AlB2-type HfB2 by PBEsol + spin-orbit coupling -> resistivity at 300 K (a) 5.0 μΩ cm, resistivity at 300 K (c) 6.1 μΩ cm [observed: resistivity 10 μΩ cm]
tetragonal Pd4Se in #114 by r2SCAN -> resistivity at 300 K (a) 48 μΩ cm, resistivity at 300 K (c) 70 μΩ cm
hexagonal Sc3RuPt2Ga3 in #189 by r2SCAN -> resistivity at 300 K (a) 50 μΩ cm, resistivity at 300 K (c) 78 μΩ cm
rhombohedral ordered La2AsSe0.75S0.25 in #166 by r2SCAN -> resistivity at 300 K (a) 21 μΩ cm, resistivity at 300 K (c) 21 μΩ cm
hexagonal ScPtIn in #189 by r2SCAN -> resistivity at 300 K (a) 72 μΩ cm, resistivity at 300 K (c) 32 μΩ cm
tetragonal HfNiAu in #107 by PBEsol + spin-orbit coupling -> resistivity at 300 K (a) 13 μΩ cm, resistivity at 300 K (c) 19 μΩ cm
tetragonal Sr2PdAu3Al4 in #115 by PBEsol + spin-orbit coupling -> resistivity at 300 K (a) 24 μΩ cm, resistivity at 300 K (c) 62 μΩ cm
tetragonal LaIrAs in #109 by r2SCAN -> resistivity at 300 K (a) 110 μΩ cm, resistivity at 300 K (c) 120 μΩ cm
orthorhombic ordered TiGe1.5Si0.5 in #51 by r2SCAN -> resistivity at 300 K (a) 17 μΩ cm, resistivity at 300 K (b) 19 μΩ cm, resistivity at 300 K (c) 60 μΩ cm
trigonal IrTe2 by PBEsol + spin-orbit coupling -> resistivity at 300 K (a) 31 μΩ cm, resistivity at 300 K (c) 62 μΩ cm [observed: IrTe2 (C2/m): resistivity 120 μΩ cm (polycrystal, 300 K, PPMS resistivity)]
hexagonal GaZr3N2 in #194 by r2SCAN -> resistivity at 300 K (a) 67 μΩ cm, resistivity at 300 K (c) 69 μΩ cm
tetragonal Ti4NiZn in #123 by r2SCAN -> resistivity at 300 K (a) 38 μΩ cm, resistivity at 300 K (c) 78 μΩ cm
hexagonal Hf5Ge3 in #193 by r2SCAN -> resistivity at 300 K (a) 53 μΩ cm, resistivity at 300 K (c) 23 μΩ cm [observed: resistivity 127.7 μΩ cm]
orthorhombic Ca4PtGa3 in #25 by PBEsol + spin-orbit coupling -> resistivity at 300 K (a) 36 μΩ cm, resistivity at 300 K (b) 38 μΩ cm, resistivity at 300 K (c) 120 μΩ cm
hexagonal TiIrGa in #189 by PBEsol + spin-orbit coupling -> resistivity at 300 K (a) 86 μΩ cm, resistivity at 300 K (c) 150 μΩ cm